Simulation summary

When La2Co2Rh3B4 (Fmmm) is calculated with r2SCAN, the electric field gradient Vzz at La is -22.3 ×10²¹ V/m², the asymmetry parameter η of the La EFG tensor is 0.86, the absolute value of the nuclear quadrupole coupling constant of lanthanum is 111 MHz, the highest nuclear quadrupole resonance frequency of lanthanum is 22.0 MHz, the electric field gradient Vzz at Co is -2.17 ×10²¹ V/m² and the asymmetry parameter η of the Co EFG tensor is 0.43.
When NbOBrI2 (C2/m) (+0.5% biaxial strain in the (010) plane) is calculated with HSE06+D3(BJ), the calculated smallest direct gap is 1.448 eV.
We ran r2SCAN on Mg2In3Sn2 (P-1) and found that its interband imaginary permittivity ε″ at 0.5 eV is 170, its interband imaginary permittivity ε″ at 0.75 eV is 122, its interband imaginary permittivity ε″ at 1 eV is 83, its interband imaginary permittivity ε″ at 1.25 eV is 63, its interband imaginary permittivity ε″ at 1.5 eV is 43 and its interband imaginary permittivity ε″ at 2 eV is 23.
We ran r2SCAN on Sc5Ag4Ga (P4/mmm) and found that its Sc 3d contribution to N(EF) in states per eV per Sc atom is 0.91, its Ag 4d contribution to N(EF) in states per eV per Ag atom is 0.068, its Ga 4s contribution to N(EF) in states per eV per Ga atom is 0.023 and its Ga 4p contribution to N(EF) in states per eV per Ga atom is 0.27.
When V3Cr3Ge2 (R32) (no spin) is calculated with r2SCAN, the calculated density is 7.59 g/cm³, the atomization energy per atom is 4.24 eV per atom and the electronic DOS g(EF) is 0.467 per eV per atom.
We ran r²SCAN+rVV10 on La5ZnSe4 (I4/mmm) and found that its elastic constant C11 is 98.6 GPa, its elastic constant C12 is 88.0 GPa, its elastic constant C13 is 20.6 GPa, its elastic constant C33 is 155 GPa, its elastic constant C44 is 19.1 GPa and its elastic constant C66 is 72.7 GPa.
We ran PET-OMAD-S (machine-learned potential) on IrPtAl2 (Cmme) and found that its min. optical phonon freq. at Γ (imag. as negative) is 38.38 1/cm.
We ran PET-OMat-S (machine-learned potential) on LaCu4In (F-43m) (+1% biaxial strain in the (001) plane) and found that its V/N is 17.1 Å3/atom.
We ran r2SCAN on Y4Nb2Sn3C3 (C2/c) and found that its D(EF) with spin-orbit interaction is 0.38 per eV per atom.
When Pd9Cu2Bi (P4/mmm) is calculated with r²SCAN+rVV10, the DOS within ~0.4 eV of EF is 0.788 states/eV per atom.
When electrons in alpha-quartz BeF2 (P3121) is calculated with HSE06 + spin-orbit coupling, the S at carrier concentration 1e+18 cm⁻³ and T = 600 K is -527 uV/K, the S at carrier concentration 1e+19 cm⁻³ and T = 600 K is -331 uV/K and the S at carrier concentration 1e+20 cm⁻³ and T = 600 K is -149 uV/K.
We ran HSE06 on Y5Nb2O12 (C2/m) and found that its largest unsigned sphere-projected magnetic moment among niobium sites is 0.20 Bohr magnetons.
When a film of IrO2(100) on SiC2N4(110), coincidence cell 2 is calculated with r²SCAN+rVV10 (remark: this method failed a lab check: work of separation), the work of interfacial separation is 0.608 J/m^2.
When Eu2NiHg10 (I4/mmm) is calculated with PBE+U, the unit-cell edge length a is 4.552 angstrom and the lattice constant c is 33.32 angstrom.
When Tl5CoCl8 (I-4m2) is calculated with r²SCAN+U+rVV10, the E above hull is 152 meV per atom, the calculated density is 4.77 g/cm³ and the formation enthalpy with spin-orbit coupling is -0.903 eV per atom.
When C3H7N3O3S (P21/c) is calculated with r²SCAN + spin-orbit coupling, the valence-band spin splitting is 0.00 meV, the spin-splitting parameter α of the valence band is 0.00 eV Å, the conduction-band spin splitting Δc is 0.00 meV and the linear spin-splitting coefficient of the conduction band is 0.00 eV Å.
When Mn3Ni20P6 (Fm-3m) is calculated with r2SCAN, the average Bader volume of Mn is 11.5 Å³, the average Bader volume of Ni is 11.2 Å³ and the average Bader volume of P is 11.8 Å³.
When CrHf31N16 (Pm) is calculated with r2SCAN, the V/N is 15.2 Å3/atom.
We ran DD-r²SCANH with spin-orbit coupling on PbCdS2 (R-3m) and found that its calculated E_gap is 1.45 eV.
We ran r2SCAN on BaGd2O4 (Pnma) (at 600 K) and found that its frequency at which the normalised accumulated lattice thermal conductivity reaches 50% is 54 1/cm and its frequency at which the normalised accumulated lattice thermal conductivity reaches 90% is 131 1/cm.
When FeCo3 (Fm-3m) is calculated with r2SCAN, the d ln μ/d ln V of the magnetic moment μ is 0.43 and the bulk modulus (K) is 201 GPa.
When L12 Ni3Pd (Pm-3m) is calculated with PBEsol, the B0 is 219 GPa.
When cubic CsPbCl3 (Pm-3m) is calculated with r²SCAN+rVV10, the elastic constant C11 is 63.1 GPa, the elastic constant C12 is 8.4 GPa and the elastic constant C44 is 5.4 GPa. In the lab, it shows a C44 of 5.04 GPa (by ultrasound).
When AlCrCl6 (C2) is calculated with r²SCAN+U+rVV10, the calculated density is 2.73 g/cm³ and the E_hull (compound itself excluded from the hull) is -2 meV per atom.
When TiNi2Au (Pmmn) is calculated with r2SCAN, the calculated E_gap is 0.00 eV.
When Ti3SiC (Cmcm) is calculated with r2SCAN, the total magnetic moment per atom is 0.00 μ_B/atom.
When CdSiBi2 (I-42d) (+2% uniaxial strain along [100]) is calculated with r2SCAN, the V/N is 33.8 Å3/atom.
We ran r²SCAN+rVV10 on RbCe2Se3 (P63/mmc) and found that its total magnetic moment per atom is 0.00 μ_B/atom.
We ran r2SCAN on TaV2Ga (P4/mmm) and found that its absolute local spin moment on V including SOC is 1.57 Bohr magnetons.
When KNdGeS4 (P21) is calculated with r²SCAN and r²SCAN+rVV10 (remark: signs depend on the cell's orientation), the electronic part of the linear electro-optic coefficient r22 is -1.35 pm/V, the electronic part of the linear electro-optic coefficient r32 is 0.60 pm/V, the electronic part of the linear electro-optic coefficient r12 is 0.38 pm/V, the electronic part of the linear electro-optic coefficient r52 is -0.06 pm/V, the electronic part of the linear electro-optic coefficient r43 is 0.48 pm/V and the electronic part of the linear electro-optic coefficient r61 is 0.40 pm/V.
When cubic double perovskite Ba2ZnWO6 is calculated with r2SCAN, the average Ba Bader charge is 1.61 e, the average Zn Bader charge is 1.40 e, the average W Bader charge is 3.08 e and the average O Bader charge is -1.28 e.
When glassy C19H11N30Si40 (mass density 2.540 g cm⁻³) is calculated with r²SCAN+rVV10 (remark: a learned potential made the glass), the elastic modulus (E) is 202.381 GPa, the avg. bond length is 1.823 angstrom, the formation energy E_f is -0.462 eV per atom and the pressure is -5.727 GPa.